Computed values

[AM05] Cd2SeTe [P3m1]: V/N = 31.1 A^3/atom
[PBEsol] zinc-blende CdTe [F-43m], biaxially strained by +2% in the (001) plane: V/N = 34.6 A^3/atom; vs lab value: unstrained CdTe (F-43m): volume = 34.01 Å³/atom (diffraction)
[r²SCAN+rVV10] BaI₂ [P-3m1], nonmagnetic calculation: V/N = 51.2 A^3/atom; vs lab value: BaI2 (Pnma): volume = 42.18 Å³/atom (diffraction)
[PBE] α-GeTe [R3m]: V/N = 27.9 A^3/atom; vs lab value: GeTe (Fm-3m): volume = 27.27 Å³/atom (diffraction)
[PBE] ReNi₄ [I4/m]: V/N = 11.5 A^3/atom
[r2SCAN] Rb3MoO4F [R3m]: V/N = 20.6 A^3/atom
[PBE] RhGa₃ [Pm-3m]: V/N = 15.6 A^3/atom; vs lab value: RhGa3 (Cmc21): volume = 15.56 Å³/atom (diffraction)
[AM05] ordered Mg₀.₅Zn₀.₅O [P4/mmm], biaxially strained by +1.2% in the (001) plane: V/N = 9.8 A^3/atom